Simulation summary

When V2MgO5 (Cmcm) (-2.4% axial strain in the [001] direction) is calculated with DFT (r2SCAN) (remark: doubtful), the hole mass (harmonic mean over directions) is 4.960 m_e.
We ran r2SCAN and r2SCAN+rVV10 on Sn3SrCs4Se9 (R3) and found that its static dielectric constant is 8.9.
When MnCo2NiGa4 (R-3m) is calculated with r2SCAN + SOC, the magnetic anisotropy constant is -0.40 MJ/m³, the magnetic anisotropy energy is -0.083 meV per magnetic atom and the spin magnetisation is 0.66 T.
We ran r2SCAN shifted to the HSE06 gap on Be2TlNaF6 (C2/c) and found that its refractive index at long wavelengths is 1.53, its electronic permittivity is 2.34, its refractive index at 589 nm is 1.54, its birefringence at long wavelengths is 0.013, its birefringence at 589 nm is 0.014 and its Abbe number is 49.
We ran DFT-PBEsol on SrIrPdGa2 (I-4m2) and found that its lowest optical phonon at the zone centre (negative if imaginary) is 105.2 cm⁻¹, its resistivity from phonons at 300 K (in the basal plane) is 24.93 μΩ cm, its resistivity from phonons at 300 K (along c) is 13.81 μΩ cm, its electron-phonon coupling constant λ is 0.296 and its electrons' mean free path at 300 K is 8.411 nm.
When ScBa2O3F (I4mm) is calculated with hybrid DFT (HSE06), the computed least direct gap is 5.24 eV and the computed band gap with spin-orbit coupling is 5.05 eV.
When In2Ir2Ba (I4/mmm) is calculated with DFT (r2SCAN), the interband ε2 (3 eV) is 12 and the interband ε2 (5 eV) is 6.1.
When Zr3ScN4 (Pm-3m) is calculated with DFT (r2SCAN), the density is 6.55 g/cm³, the energy above competing phases is 5 meV/atom, the cohesive energy is 7.05 eV/atom and the states at Fermi level is 0.28 per eV per atom.
When Ga9Co2Y3 (Immm) is calculated with DFT (r2SCAN), the elastic constant (C11) is 195 GPa, the elastic constant (C12) is 70.7 GPa, the elastic constant (C13) is 49.6 GPa, the elastic constant (C22) is 151 GPa, the elastic constant (C23) is 52.9 GPa and the elastic constant (C33) is 176 GPa.
When holes in Ca2SiS4 (Pnma) is calculated with HSE06 + SOC, the Seebeck coefficient at 300 K (doping 1e+18 per cm³) is 607 μV/K, the Seebeck coefficient at 300 K (doping 1e+19 per cm³) is 409 μV/K, the Seebeck coefficient at 300 K (doping 1e+20 per cm³) is 212 μV/K and the Seebeck coefficient at 300 K (doping 1e+21 per cm³) is 49 μV/K.
When TaNa2KO4 (I-42m) is calculated with r2SCAN shifted to the HSE06 gap, the onset of direct absorption at 1 per μm is 6.50 eV, the computed onset above band gap is 0.82 eV, the onset of direct absorption at 10 per μm is 7.22 eV, the direct absorption at 589 nm is 0.00 per μm and the efficiency of an ideal solar cell 0.5 μm thick by direct absorption is 0.0 %.
We ran revTPSS on rutile-type CrO2 and found that its spin moment of Cr is 1.74 μB.
We ran r2SCAN with HSE06 band edges on Cl on O's site in M'-YTaO4 (P2/c) (site 4g at 0.25 0.08 0.6) and found that its zero phonon line (hole capture at charge 0) is 4.77 eV, its relaxation energy (hole capture at charge 0) is 0.82 eV, its mean phonon energy (hole capture at charge 0) is 73 meV, its lower bound on the Huang Rhys factor (hole capture at charge 0) is 11.2, its classical barrier to nonradiative capture (hole capture at charge 0) is 4.73 eV and its emission peak if radiative (hole capture at charge 0) is 3.95 eV.
When GaFe3 (Pm-3m) is measured, the volume is 12.45 Å³/atom (diffraction). When GaFe3 (I4/mmm) is calculated with DFT (r2SCAN), the volume is 12.2 Å³ per atom.
We ran DFT (r2SCAN) on Sr3Ga3NbSi2O14 (P321) (at 600 K) and found that its frequency below which heat is carried (50%) is 56 cm-1 and its frequency below which heat is carried (90%) is 319 cm-1.
We ran Boltzmann equation in PET-OMat, on a structure that the potential relaxed and DFT didn't on VLiO2 (R-3m) (temperature: 300) and found that its share of the lattice thermal conductivity that is tunnelling between modes at 300 K by the Boltzmann equation in a learned potential is 8.96 %, its share of the heat-carrying phonons' scattering that is by four-phonon collisions at 300 K by the Boltzmann equation in a learned potential is 23.0 %, its free path beyond which half of the heat is carried at 300 K by the Boltzmann equation in a learned potential is 6.7 nm, its lattice thermal conductivity along a at 300 K by the Boltzmann equation in a learned potential is 6.81 W/(m K), its lattice thermal conductivity along b at 300 K by the Boltzmann equation in a learned potential is 6.81 W/(m K) and its lattice thermal conductivity along c at 300 K by the Boltzmann equation in a learned potential is 3.19 W/(m K).